crystal	symmetry	system	functional	result	measured
PtCu3	No. 221	-	PET-OMAD-S (machine-learned potential)	minimum optical phonon frequency ω_min at the Γ point (imaginary modes negative) 134.4 cm^-1; average linear CTE at 300 K 13.69 ppm/K; overall Grueneisen parameter (T = 300 K) 2.372; Cp(300 K) 97.64 J/(mol K); entropy S at T = 298.15 K 139.68 J/(mol K)	-
CsBaMg3P3	No. 129	element: Ba	r2SCAN+rVV10, harmonic	edge wavenumber ratio ν_high/ν_low for the first gap in the r2SCAN lattice vibration spectrum (1 in the absence of a gap) 1; r2SCAN ZPE 37.0 meV atom⁻¹; harmonic vibrational entropy at 298 K from r2SCAN 256.0 J/(mol K); Ba phonon band center from r2SCAN 61 cm^-1; Ba-sublattice mean force constant at the r2SCAN level 36 N/m	-
YbTiN2	No. 166	-	PET-OMat, quasi-harmonic to first order, at constant pressure (on a structure that the potential relaxed and DFT didn't)	Cp at 300 K (MLIP) 80.8 J/(mol K)	-
MnCrO4 (manganese(II) chromate)	No. 65	-	PET-OMat, quasi-harmonic to first order, at constant pressure, on a structure that the potential relaxed and DFT didn't	Cp at 300 K (MLIP) 114.0 J/(mol K)	-
AlB2 (aluminium diboride)	No. 191	-	PET-OMAD-S (machine-learned potential)	average linear CTE at 300 K 11.81 ppm/K; overall Grueneisen parameter (T = 300 K) 2.030; Cp(300 K) 48.90 J/(mol K); entropy S at T = 298.15 K 35.31 J/(mol K)	heat capacity 43.64 J/(mol K) (AlB2 type), standard entropy 34.73 J/(mol K) (298.15 K)
B1 lanthanum monophosphide (LaP)	-	-	DFT (PBEsol)	average linear CTE at 300 K 8.996 ppm/K; overall Grueneisen parameter (T = 300 K) 1.442; Cp(300 K) 47.54 J/(mol K); entropy S at T = 298.15 K 66.24 J/(mol K)	heat capacity 44.36 J/(mol K) (single crystal, 300 K, relaxation calorimetry)
NaUVO6	No. 63	-	PET-OMat, harmonic, on a structure that the potential relaxed and DFT didn't	upper edge divided by lower edge of the lowest-frequency gap in the phonon spectrum computed with a machine-learning force field (1 without a gap) 1.08; zero-point energy from a machine-learned potential 62.5 meV atom⁻¹; S_vib (298 K, MLIP) 208.8 J/(mol K)	-
NaInO2 (sodium indate)	No. 166	-	DFT-LDA	minimum optical phonon frequency ω_min at the Γ point (imaginary modes negative) 156.9 cm^-1; average linear CTE at 300 K 13.05 ppm/K; linear thermal expansion coefficient perpendicular to the c axis at 300 K 9.432 ppm/K; CTE ∥ c at 300 K 20.29 ppm/K; overall Grueneisen parameter (T = 300 K) 1.440; Cp(300 K) 84.36 J/(mol K)	-
CaRhH3	Pm-3m	element: Rh	r2SCAN, harmonic	edge wavenumber ratio ν_high/ν_low for the first gap in the r2SCAN lattice vibration spectrum (1 in the absence of a gap) 2.51; r2SCAN ZPE 117.1 meV atom⁻¹; harmonic vibrational entropy at 298 K from r2SCAN 72.5 J/(mol K); Rh phonon band center from r2SCAN 149 cm^-1; Rh-sublattice mean force constant at the r2SCAN level 178 N/m; square root of the one-axis MSD of rhodium atoms at 0 K calculated with the r²SCAN functional 0.0356 Å	-
cubic dimagnesium stannide (Mg2Sn)	-	pressure: 0.5 GPa	DFT (PBEsol)	minimum optical phonon frequency ω_min at the Γ point (imaginary modes negative) 194.4 cm^-1; average linear CTE at 300 K 15.47 ppm/K; overall Grueneisen parameter (T = 300 K) 1.379; Cp(300 K) 72.15 J/(mol K); entropy S at T = 298.15 K 102.00 J/(mol K)	Mg2Sn (Fm-3m) at ambient pressure: linear thermal expansion coefficient 15 10⁻⁶/K (293 K), Grüneisen parameter 1.27 (high-temperature value, thermal expansion), heat capacity 72.5 J/(mol K) (300 K), standard entropy 24.25 cal/(mol K) (298 K)
LuIr2BeB	No. 107	element: Ir	PBEsol, harmonic	top-to-bottom frequency ratio of the lowest-lying gap in the PBEsol phonon spectrum (1 when there is no gap) 1.88; ZPE (PBEsol) 51.0 meV atom⁻¹; harmonic lattice entropy at 298 K from PBEsol phonons 135.0 J/(mol K); mean vibration frequency ⟨ω⟩ of iridium atoms with the PBEsol functional 145 cm^-1; iridium mean force constant ⟨F⟩ calculated with PBEsol 286 N/m; DFT-PBEsol per-axis ⟨u²⟩^(1/2) of Ir at T = 0 K 0.0266 Å	-
BeZnS2	No. 115	-	DFT (PBEsol)	Cp(300 K) 82.48 J/(mol K); entropy S at T = 298.15 K 89.00 J/(mol K); static refractive index n(0) averaged over directions 2.395; optical anisotropy Δn (ne − no) 0.024	-